DFT-r2SCAN predicts that Sn2Ca in R-3m, #166 has a volume per atom of 30.9 A^3/atom.

DFT-r2SCAN predicts that Ca3RhPt2Cd3 in P-62m has a volume per atom of 21.7 A^3/atom.

r2SCAN+U gives FeCo3Cs4O8 in Cm, #8 a volume per atom of 19.4 A^3/atom.

WC gives In2AsBr3 in P4/mmm a volume per atom of 29.7 A^3/atom.

r2SCAN+rVV10 predicts that aragonite-type AmBO3 has a volume per atom of 11.5 A^3/atom.

DFT-r2SCAN gives Mg2Pd5CdBi2 in R3m a volume per atom of 18.0 A^3/atom.

rev-vdW-DF2 gives IBr2Cl in Pmma, #51 a volume per atom of 32.5 A^3/atom.

DFT-r2SCAN gives EuSn in Cmcm a volume per atom of 32.2 A^3/atom.

DFT-r2SCAN gives IrScGe in Ima2, #46 a volume per atom of 16.3 A^3/atom.

MACE-MPA-0 (machine-learned potential) gives Ta3SnO6 in P63/mcm a volume per atom of 14.5 A^3/atom.

As measured, Hf (P63/mmc) at ambient pressure has a volume of 22.38 Å³/atom (diffraction). PET-OMAD-S (machine-learned potential) predicts that hcp Hf in P63/mmc (at 4.5 GPa) has a volume per atom of 20.8 A^3/atom.

DFT-PBE gives InCuAg in F-43m, #216 a volume per atom of 19.8 A^3/atom.

DFT (LDA) predicts that ordered Cd0.5Zn0.5S in P3m1, #156 has a volume per atom of 21.0 A^3/atom.

In experiments on NiAl (Pm-3m), the volume is 11.96 Å³/atom (diffraction). SevenNet-0 (machine-learned potential) predicts that B2 NiAl in Pm-3m has a volume per atom of 12.0 A^3/atom.

rSCAN gives NiAgCo in P3m1, #156 (remark: doubtful) a volume per atom of 13.0 A^3/atom.

Experiment gives CdS (F-43m) a volume of 24.81 Å³/atom (diffraction). PET-MAD-S 1.6 (machine-learned potential) predicts that hawleyite (CdS) has a volume per atom of 25.4 A^3/atom.

Experimentally, AuRbBr3 (C2/m) has a volume of 33.93 Å³/atom (diffraction). r2SCAN+rVV10 gives AuRbBr3 in C2/m, #12 a volume per atom of 32.5 A^3/atom.

DFT-PBE predicts that Fe2HfSi2 in Pbcm, #57 (no spin) has a volume per atom of 13.1 A^3/atom.

DFT-r2SCAN predicts that Sn2TaSc2B4 in P-6m2, #187 has a volume per atom of 14.0 A^3/atom.

PET-OMAD-S (machine-learned potential) gives WTaAl2 in P4/mmm a volume per atom of 15.7 A^3/atom.

r2SCAN+U gives CrCl in P2/c a volume per atom of 21.4 A^3/atom.

DFT-HSE06 predicts that TaHg2LiF8 in P-1, #2 has a volume per atom of 18.9 A^3/atom.

DFT-r2SCAN gives LiGaTe2O6 in P2_1/c, #14 a volume per atom of 12.0 A^3/atom.

DFT-r2SCAN predicts that NbTa2N3 in P-62m, #189 has a volume per atom of 11.4 A^3/atom.

DFT-PBEsol gives NbFeB3 in Cmcm a volume per atom of 8.6 A^3/atom.

r2SCAN+rVV10 predicts that AuCa2Sb in Fm-3m, #225 has a volume per atom of 25.8 A^3/atom.

DFT-r2SCAN gives BiSn3TlSr3 in Pm, #6 a volume per atom of 33.5 A^3/atom.

DFT-r2SCAN gives Sn2ZrHfO8 in P2, #3 a volume per atom of 12.1 A^3/atom.

DFT-r2SCAN gives ZnMnCrO4 in P43 a volume per atom of 10.4 A^3/atom.

r2SCAN+U predicts that PdMnF6 in R-3, #148 has a volume per atom of 13.2 A^3/atom.

DFT-r2SCAN gives Sn3Li2 in P4/mbm, #127 a volume per atom of 22.5 A^3/atom.

DFT-r2SCAN predicts that Pb5Li8 in I4/mmm, #139 has a volume per atom of 20.7 A^3/atom.